Experiment gives SnS2 (CdI2 type, P-3m1) a size of the birefringence of 0.69 (single crystal, at 690 nm). Experiment gives SnS2 (P-3m1) an electronic permittivity of 7.6 (in the basal plane) and a refractive index of 2.85 (in the basal plane). r²SCAN and r²SCAN+rVV10 gives SnS2 (R-3m, no. 166) a high-frequency relative permittivity of 6.70, an ionic permittivity of 6.40, a refraction index of 2.59, a birefringence of 0.465, a normal-incidence reflectivity from ε∞ of 0.196 and an electronic polarizability of 10.8 Å³ per formula unit.
r²SCAN+SOC gives Al5As2PSe3 (Pmm2, no. 25) a spin-orbit-induced spin splitting in the valence band of 0.00 meV and a conduction-band spin splitting of 0.00 meV.
r2SCAN gives the (100) PrTi2Al20 surface (Fd-3m, no. 227) (top layer half a layer of Al, then 2 Al) a work function of 4.2 eV.
HSE06 predicts that Sr2HfTe4 (Pbam) has a theoretical VBM–CBM gap of 1.0 eV.
r²SCAN with HSE06 band edges gives a F dopant on a Se site in Cu3NbSe2S2 (Cmm2, no. 35) (in the growth that favours it most) a ΔEf(q = +1) with the Fermi energy at the VBM of 0.76 eV, a ΔEf(q = 0) with the Fermi energy at the VBM of 2.27 eV and a ΔEf(q = -1) with the Fermi energy at the VBM of 4.53 eV.
r2SCAN gives Cu7Si2 (P-3m1, no. 164) (at 3 GPa) a reflectance R at λ = 589 nm of 41.04 %, a refractive index at a wavelength of 589 nm of 2.019, an optical extinction coefficient at a wavelength of 589 nm of 2.141, a refractive index at a wavelength of 193 nm of 1.630 and an optical extinction coefficient at a wavelength of 193 nm of 1.928.
r2SCAN predicts that GeO2 (Pna2_1, no. 33) (remark: signs depend on the cell's orientation) has a r33 (ionic) of -0.28 pm/V, a r23 (ionic) of 0.58 pm/V, a r13 (ionic) of 0.67 pm/V, a r51 (ionic) of 0.30 pm/V and a r42 (ionic) of -0.14 pm/V.
r²SCAN+rVV10 gives PdAu3I8 (C2/m, no. 12) a N(EF) including spin-orbit coupling of 0.50 per eV per atom.
r2SCAN gives ZnWN2 (P6_3/mmc, no. 194) an average on-site harmonic force constant for zinc of 103 N/m, an average on-site harmonic force constant for tungsten of 606 N/m and an average on-site harmonic force constant for nitrogen of 260 N/m.
r2SCAN predicts that Fr2RuF6 (P-3m1) has a me* (∥ ab) of 40 mₑ.
r2SCAN gives MnRu2 (Cm, no. 8) a mean atomic volume of 13 Å3/atom.
r2SCAN gives HfZrC (C2/m) a mean atoms-in-molecules (AIM) charge on Hf of 1.06 e, a mean atoms-in-molecules (AIM) charge on Zr of 1.27 e and a mean atoms-in-molecules (AIM) charge on C of -2.33 e.
HSE06 gives a Pb dopant on an Al site (site 4 of 4) in Mo3Al8 (C2/m, no. 12) (1 in 24) a substitution energy E_sub of 3.4 eV.
r2SCAN predicts that Sc2Pt2Au (P4/mbm) has a theoretical VBM–CBM gap of 0.0 eV.
DD-RSH-CAM predicts that antisite Se on the Zn sublattice in ordered ZnSe0.2S0.8 (I-4m2, no. 119) (site 4e at 0 0 0.2) has a (-1/-2) CTL above the VBM of 2.67 eV and a (-1/-2) CTL below the CBM of 1.03 eV.
r2SCAN gives Ca2Rh3Ge (R-3m, no. 166) (remark: metallic, and in good metals electrons carry most of the heat) a B/G ratio of 2.38, a longitudinal acoustic velocity of 5.17 km s⁻¹, a transverse speed of sound of 2.68 km s⁻¹, a mean sound speed of 3.00 km s⁻¹, a T_Debye of 343 K and a lower limit of lattice thermal conductivity of 0.87 W/mK.
mBEEF predicts that neutral antisite Cu on the Ag sublattice in Ag2CuSnSe4 (I-42m, no. 121) (32-atom cell, from the pure elements) (remark: doubtful: it includes the strain energy of another functional's geometry) has a formation energy of -0.2 eV.
r²SCAN+D3(BJ) gives ordered In0.2Ga0.8Sb (Imm2, no. 44) (remark: doubtful: the gap is so narrow that the bands may be inverted) an electron effective mass m* of 0.02 mₑ.
r²SCAN+rVV10 gives P3BrCl14 (I4/m) an E_hull of 0.0 meV/atom, a cohesive energy of the solid of 2.49 eV/atom and a ρ_calc of 2.45 g cm⁻³.
r2SCAN gives YPdAg2 (Cmcm, no. 63) an ε″ (interband, 3 eV) of 9.1 and an ε″ (interband, 5 eV) of 5.0.
r2SCAN gives CdHgZn2S4 (I-42m, no. 121) (+2% uniaxial strain along [001], other dimensions held) a strain-induced change in total energy of 2.146 meV/atom and a stress along the uniaxial loading direction (positive for tension) of 1.739 GPa.
r²SCAN+D3(BJ)-ATM predicts that Ca3Pt4Zn (I4/mmm) has a mean atomic volume of 18 Å3/atom.
r2SCAN predicts that Na4MgGa10Ge(N3)4N12 (Cmc21) has a mean atomic volume of 12 Å3/atom.
r2SCAN gives SrBiVO5 (P-1, no. 2) an elastic stiffness constant C24 of 2.9 GPa, an elastic stiffness constant C25 of 13.2 GPa, an elastic stiffness constant C26 of -3.4 GPa, an elastic stiffness constant C34 of -6.0 GPa, an elastic stiffness constant C35 of -16.2 GPa and an elastic stiffness constant C36 of 17.9 GPa.
LDA predicts that V4Au (I4/m) has a mean atomic volume of 13 Å3/atom.
r2SCAN gives Ca2CuRhN2 (Pmmm, no. 47) an ε″ (interband, 3 eV) of 7.5 and an ε″ (interband, 5 eV) of 3.6.
When TiO(SO4) (Pnma) is measured, the volume is 12.95 Å³/atom (298 K, diffraction). r²SCAN+rVV10 predicts that TiO(SO4) (Pnma, no. 62) has a mean atomic volume of 14 Å3/atom.
PBE0 predicts that LuBiO4 (P2_1/c, no. 14) (-1% uniaxial strain along [001]) has a theoretical VBM–CBM gap of 3.1 eV.
HSE06+SOC gives AsTeSe3 (P2_1/m, no. 11) an intrinsic carrier concentration at room temperature of 1.3e+21 per cm³, an intrinsic carrier concentration at 600 K of 1.3e+21 per cm³ and an intrinsic carrier concentration at 900 K of 1.4e+21 per cm³.
PBEsol gives NiCo2 (Fd-3m, no. 227) (on the lattice of RhCo2) a mean NN distance of 2.449 angstrom and an average distance from the Ni site to its 16 nearest neighbors of 2.746 angstrom.
r2SCAN predicts that MnPd7Sb2Te2 (I4/mmm) has a Pd–Sb nearest-neighbor distance of 2.61 angstrom, a Pd–Te nearest-neighbor distance of 2.71 angstrom, a Mn–Pd nearest-neighbor distance of 2.78 angstrom and a minimum Pd–Pd interatomic distance of 2.78 angstrom.
r²SCAN+rVV10 gives CsNaTe (P4/nmm) (at 300 K) a lattice thermal conductivity along the a axis of 1.5 W/mK, a κph ∥ b of 1.5 W/mK and a lattice thermal conductivity along the c axis of 0.85 W/mK.